DFT results

crystal	space group	case	experiment	method	remark	result
Ga3Cu3Te4Se2	C2	hydrogen interstitial (H_i), in the growth regime where the defect forms most readily	-	r2SCAN+rVV10 with HSE06 band edges	-	defect formation energy of the +1 charge state for EF at the valence band edge 1.27 eV; defect formation energy of the -1 charge state for EF at the valence band edge 2.58 eV
YRb3F6	I4/mmm	-	-	r2SCAN meta-GGA	-	computed smallest valence-to-conduction band separation at the same k-point 5.76 eV
Hf3TiSn2C2	P3m1	-	-	r2SCAN meta-GGA	-	ħω_p 4.86 eV; Fermi velocity vF (rms) 6.27 ×10⁵ m/s; interconnect figure of merit ρλ 14.3 ×10⁻¹⁶ Ω m²; minimum plasma energy ħω_p 3.04 eV; maximum plasma frequency 5.55 eV; ρλ product along the best axis 11.3 ×10⁻¹⁶ Ω m²
AgHfB2O6	C2/c	-	-	r2SCAN meta-GGA	-	rate of change of the band gap with pressure -1.2 meV/GPa; computed slope of Eg versus the natural logarithm of volume 0.16 eV; computed change in the smallest direct energy gap per unit volumetric strain -0.16 eV; slope of ln(magnetic moment) vs. ln(volume) 0.04; bulk modulus under hydrostatic loading 134 GPa
AlKH3	Imm2	-	-	r2SCAN meta-GGA	-	energy above the convex hull 43 meV per atom; energy of cohesion 2.53 eV/atom; ρ 1.26 g cm⁻³
Hg4PbMg2Te7	R3m	-	-	HSE06 hybrid DFT	-	ΔEf -0.48 eV/atom
P63/mmc MoS2(0001) on P63/mmc BN(0001)	-	-	-	r2SCAN+rVV10 with HSE06 band edges	-	valence band step from BN to MoS2 0.891 eV; conduction band step from BN to MoS2 -3.18 eV
Ru5VZr2B2	P4/mbm	Ru-99 Moessbauer spectrometry	-	r2SCAN meta-GGA	-	average Mössbauer isomer shift (IS) referenced to ruthenium metal -0.10 mm/s
BP(110)/CdTe(110) interface	-	-	-	r2SCAN+rVV10	-	separation work 0.756 J/m2; shortest interatomic distance across the interface 2.39 angstrom; interface dipole potential step ΔV 0.934 eV
CrInScF6	C2	-	-	r2SCAN+U	-	effective density of states in the valence band at room temperature 1.5e+21 cm^-3; VB1–VB2 splitting in the spin channel of the VBM 0.74 eV; energy separation between the spin-up and spin-down valence-band maxima 1.51 eV
AgBa6O2	C2/m	-	-	HSE06 hybrid DFT	-	ρ 4.29 g cm⁻³; energy above the convex hull of competing phases 135 meV per atom
4H-tin disulfide	-	-	band gap = 2.22 eV (4-layer polytype, optical absorption)	an optimally tuned hybrid with spin-orbit coupling	-	computed Eg 2.13 eV
Zr6PtSn2	P-62m	-	-	r2SCAN meta-GGA	-	electric field gradient Vzz at Sn 14.5 ×10²¹ V/m²; EFG asymmetry parameter η at the Sn site 0.00
Co2Ca2Ge2C	C2/m	-	-	r2SCAN meta-GGA	-	worst-axis resistivity scaling figure of merit ρ0 × λ 55.5 ×10⁻¹⁶ Ω m²
diamond cubic Si	Fd-3m	S on Si's site next to interstitial Ni	-	HSE06 hybrid DFT	S_Si–Ni_i(-1) has rearranged away from the named sites	binding energy Eb for (S_Si–Ni_i)^{1-} from S_Si^{0} + Ni_i^{0} + e⁻ (positive means attraction) 0.72 eV
Zn8ZrHf3	P3m1	-	-	r2SCAN meta-GGA	-	density of states at the Fermi level 0.41 per eV per atom
Co2TlRb2F7	Imm2	-	-	r2SCAN+U	-	volume 15.7 A^3/atom
B3 magnesium telluride	-	-	-	a model fitted to full electron-phonon transport (PBEsol, on bands fitted to HSE06's, with spin-orbit coupling)	-	maximum p-type power factor (direction-averaged, from a model fitted to full matrix elements) 7.1 μW/(cm K²); n-type PF_max (averaged over directions, model fitted to full electron-phonon matrix elements) 13 μW/(cm K²)
Cu8AgPt3(001) surface	C2/m	12.8 Å thick film	-	vdW-DF2	doubtful: the cells may differ in a second way, such as a distortion that only some of them made, so their differences needn't come from the stated change	work function Φ 5.18 eV
InLaF6	Fm-3m	-	-	r2SCAN with spin–orbit coupling	-	valence-band spin splitting 0.00 meV; spin-splitting coefficient αVB 0.00 eV Å; CB spin splitting 0.00 meV; spin-splitting parameter α of the conduction band 0.00 eV Å
MoBO3	P-6m2	without spin polarization	-	HSE06 hybrid DFT	-	computed Eg 0.95 eV
Al2O3	Pbcn	O vacancy, site 4c at 0 0.95 0.25, in the growth that favours it most	-	r2SCAN with HSE06 band edges	further charges may be stable	defect formation energy of the +2 charge state for EF at the valence band edge -6.68 eV; defect formation energy of the +1 charge state for EF at the valence band edge -2.55 eV; defect formation energy of the 0 charge state for EF at the valence band edge 1.86 eV
Pb2OClF	Cmme	-	-	r2SCAN meta-GGA	-	me* 0.39 m₀
SbTeSe	C2/m	-	-	DFT (PBEsol)	without LO-TO splitting	ω_max(Γ) 206 cm^-1
SrNaRbBr4	P21/m	-	-	HSE06 hybrid DFT	-	computed smallest valence-to-conduction band separation at the same k-point 5.11 eV; computed band-gap energy (incl. SOC) 5.03 eV
MoHf4	R-3m	-	-	LAK	-	electronic DOS in a window of about ±0.2 eV centered on the Fermi energy 0.772 states/eV per atom
CuMgAs(001) surface	P4/nmm	terminated by Mg over As, from the bulk band edges	-	r2SCAN meta-GGA	-	surface ionization potential (IP) 3.07 eV
AlSCl	R3m	+0.8% uniaxial strain along [11-20]	-	r2SCAN+D3(BJ)	-	photon energy at which the absorption coefficient reaches 10 μm⁻¹ 5.572 eV; spectral reflectance at 589 nm 11.52 %; index of refraction n for 589 nm light 2.027; Im(ñ) at 589 nm 0.000; index of refraction n for 193 nm light 3.197; Im(ñ) at 193 nm 1.133
TaInSr2O6	P21/c	strontium vacancy (V_Sr)	-	HSE06 hybrid DFT	-	transition level ε(1+/2+) measured down from the CBM 5.14 eV
GaS2	P-1	temperature: 900, bands: hse06, carriers: electrons, doping: 19	-	AMSET without the carriers' screening of phonons (r2SCAN's bands fitted to HSE06's, with spin-orbit coupling)	-	relative contribution of polar optical phonons to electron scattering in the pure crystal at 900 K 73 %; 1/τ_POP (electrons, pure crystal, 900 K) 344.2 per ps; electrical conductivity σ calculated with AMSET for 10¹⁹ cm⁻³ electron doping at 900 K 10 S/cm; n-type Seebeck coefficient S (10¹⁹ cm⁻³, 900 K, AMSET) -476 uV/K
Al4Ga3AuLa2	P-4m2	-	-	r2SCAN meta-GGA	-	electric field gradient Vzz at La -3.09 ×10²¹ V/m²; EFG asymmetry parameter η at the La site 0.69; unsigned quadrupole coupling constant (QCC) of La 15.4 MHz; highest nuclear quadrupole resonance frequency of lanthanum 3.14 MHz
alpha-VSr2O4	I4/mmm	chromium dopant on a vanadium site (Cr_V), 1 in every 5 substituted	-	r2SCAN+rVV10	-	electronic DOS in a window of about ±0.4 eV centered on the Fermi energy 0.199 states/eV per atom; spin polarization ratio near the Fermi energy 91.55 %; total magnetization of the cell 5.997 μ_B; max. atomic spin moment ms 2.364 μ_B